Computed values

PBE run on (001) B1 InN surface, 20.9 Å film (remark: doubtful) finished: density of states within about 0.2 eV of the Fermi level = 0.042 states/eV per atom
r²SCAN, from the optical spectrum run on trigonal CaAlSi₃ (P3m1) finished: plasma energy of the free electrons = 4.93 eV
PBE0 run on rock-salt CaTe (Fm-3m) finished: theoretical smallest direct gap = 4.181 eV
HSE06 run on tetragonal SrTa₂Cl₁₂ (P-4) finished: theoretical least direct gap = 4.06 eV, theoretical band gap with spin-orbit coupling = 4.00 eV
PBEsol run on trigonal InGaAlP₃ (P3m1) finished: lattice constant a = 3.952 Å, lattice constant c = 9.725 Å, density = 3.843 g/cm³, mean distance to the nearest neighbour = 2.387 Å, shortest distance from Al to its first shell of neighbours = 2.352 Å, longest distance from Al to its first shell of neighbours = 2.399 Å
SevenNet-l3i5 (machine-learned potential) run on Ti2AlC MAX phase (P63/mmc), -1.5% biaxial strain in the (0001) plane finished: volume = 13.7 Å³ per atom
r²SCAN, of the electrons alone run on monoclinic Ca(ClO₂)₂ (C2/m) finished: birefringence = 0.294, refractive index = 1.657
PET-OMAD-S (machine-learned potential) run on TiMoC (I-4m2) finished: lowest optical phonon at the zone centre (negative if imaginary) = 151.6 cm⁻¹
r²SCAN+D4 run on NbO2Br (Ama2) finished: net magnetic moment = 0.00 μB per atom
r²SCAN+rVV10 run on monoclinic Ag₃I₅ (C2) finished: theoretical band gap = 1.38 eV
PBEsol run on α-AlF₃ (R-3c), +3% biaxial strain in the (0001) plane finished: lowest optical phonon at the zone centre (negative if imaginary) = 38.78 cm⁻¹
r²SCAN+rVV10 run on orthorhombic RaBa₂Cl₆ (Immm) finished: density = 3.97 g/cm³, energy above competing phases = 19 meV/atom, cohesive energy = 4.55 eV/atom
LDA run on rock-salt NaF (Fm-3m), at 6 GPa finished: Poisson's ratio (Hill average) = 0.289, longitudinal speed of sound in a polycrystal = 6.712 km/s, transverse speed of sound in a polycrystal = 3.659 km/s, elastic Debye temperature = 551.9 K [experimental value: NaF (Fm-3m) at ambient pressure: Poisson's ratio = 0.234 (298.15 K), transverse speed of sound = 3.33 km/s (isotropic speed), Debye temperature = 491.5 K (from elastic constants, ultrasonic elastic constants at low temperature); NaF (rock salt, Fm-3m) at ambient pressure: longitudinal speed of sound = 5.66 km/s (polycrystal)]
PBE run on Ta2RuCu (I4/mmm) finished: density of states within about 0.2 eV of the Fermi level = 0.746 states/eV per atom, mean Fermi velocity = 4.512 10⁵ m/s
r²SCAN+rVV10 run on monoclinic Cs₂WO₄ (C2/m) finished: net magnetic moment = 0.00 μB per atom
r2SCAN run on TbTl (P4/mmm) finished: volume = 26.8 Å³ per atom [experimental value: TbTl (Pm-3m): volume = 26.58 Å³/atom (diffraction)]
r2SCAN run on hexagonal TmCuSi (P6₃/mmc) finished: density = 8.13 g/cm³, energy above competing phases = -56 meV/atom, states at Fermi level = 0.33 per eV per atom
GFN1-xTB (tight binding) run on cubic BAs, +2.4% biaxial strain in the (001) plane finished: hole mass (harmonic mean over directions) = 0.193 m_e, energy relative to the unstrained cell = 14.41 meV/atom, mean in-plane stress, positive in tension = 7.078 GPa
r²SCAN, of the electrons alone, at long wavelengths run on KNaPdTe2 (Cmc21) finished: refractive index = 2.763
r2SCAN run on cubic LiMnNiSi (F-43m) finished: density = 5.25 g/cm³, energy above competing phases = 86 meV/atom, cohesive energy = 3.86 eV/atom, states at Fermi level = 0.24 per eV per atom
GFN1-xTB (tight binding) run on Mo3ReS8 (Pm), -0.8% biaxial strain in the (001) plane (remark: doubtful: it relaxed to a cell whose proportions differ from the given one's by over 8%) finished: density of states within about 0.4 eV of the Fermi level = 0.231 states/eV per atom, energy relative to the unstrained cell = 1.351 meV/atom, mean in-plane stress, positive in tension = -1.471 GPa
r2SCAN run on tetragonal Li₂Mn₅Ga₃Al₂ (P4/mmm) finished: largest atomic moment = 3.58 μB, magnetisation = 0.00 T, size of the spin polarisation at Fermi level = 0.0 %, lead of parallel spins over the best other order = -51 meV per magnetic atom
r2SCAN run on tetragonal LaRhSi₃ (I4mm) finished: volume = 18.0 Å³ per atom
r2SCAN run on monoclinic NaYI₄ (P2/m) finished: mean electron effective mass = 1.02 electron masses
r2SCAN run on rhombohedral CsF₃ (R-3m) finished: electronic permittivity = 2.78
PET-MAD-S 1.6 (machine-learned potential) run on trigonal Nb₂MoCN₂ (P3m1) finished: shear modulus (Hill average) = 190.8 GPa, Young's modulus (Hill average) = 463.6 GPa, elastic constant C11 = 503.4 GPa, elastic constant C12 = 162.7 GPa, elastic constant C13 = 112.0 GPa, elastic constant C33 = 668.4 GPa
r²SCAN+rVV10 run on rhombohedral W₂ON₂ (R3m) finished: volume = 10.9 Å³ per atom
PET-OMat-S (machine-learned potential) run on zinc-blende BP (F-43m) finished: formation energy = -0.42 eV per atom [experimental value: formation enthalpy = -0.598 eV/atom (cubic, 298 K)]
r2SCAN run on orthorhombic NiSiP₂ (Immm) finished: density = 4.12 g/cm³, energy above competing phases = 174 meV/atom, cohesive energy = 4.22 eV/atom, states at Fermi level = 0.28 per eV per atom
isotropic Eliashberg theory in PBEsol, with spin-orbit coupling run on Ra2Mg (I4/mmm) finished: superconducting temperature by isotropic Eliashberg theory, with spin-orbit coupling = 0.0 K
G0W0@r²SCAN run on hexagonal LiBeP (P6₃mc) finished: theoretical least direct gap by G0W0 with spin-orbit coupling = 2.89 eV, theoretical excess of the least direct gap over the band gap by G0W0 with spin-orbit coupling = 0.42 eV
GW (G0W0@PBE) run on monoclinic AlBN₂ (Pm), +5.4% shear strain between [010] and [100] finished: theoretical band gap = 3.00 eV